DFT results

Task: estimate the PET-OMAD-S (machine-learned potential) result for Hf5P4 (I4/m) (remark: without LO-TO splitting).
Answer: highest optical phonon frequency at Γ 379 cm-1

Q: What does HSE06 give for ordered Ga0.5Al0.5O (R-3m) (uniaxially strained by -1.2% along [1-100]) (remark: without LO-TO splitting)?
A: The highest optical phonon frequency at Γ is 735 cm-1.

Q: What does PBEsol give for TaMoSiC3 (P3m1) (remark: without LO-TO splitting)?
A: The highest optical phonon frequency at Γ is 731 cm-1.

Task: estimate the r2SCAN result for Gd7O12 (R-3) (remark: without LO-TO splitting).
Answer: highest optical phonon frequency at Γ 525 cm-1

Q: What does PBEsol give for SiSe2 (I-42d) (remark: without LO-TO splitting)?
A: The highest optical phonon frequency at Γ is 444 cm-1.
Experimentally, SiSe2 (bulk chain structure of edge-sharing tetrahedra, Ibam) has a highest zone-centre phonon of 515 cm⁻¹ (Raman).

Task: estimate the PBEsol result for HfNi2Zn (P4/mmm) (remark: without LO-TO splitting).
Answer: highest optical phonon frequency at Γ 217 cm-1

Task: estimate the PBEsol result for Ag2ZnSiTe4 (I-4) (remark: without LO-TO splitting).
Answer: highest optical phonon frequency at Γ 331 cm-1

Task: estimate the r2SCAN result for CaLaNiCu (Amm2) (uniaxially strained by -4.5% along [001]) (remark: without LO-TO splitting).
Answer: highest optical phonon frequency at Γ 183 cm-1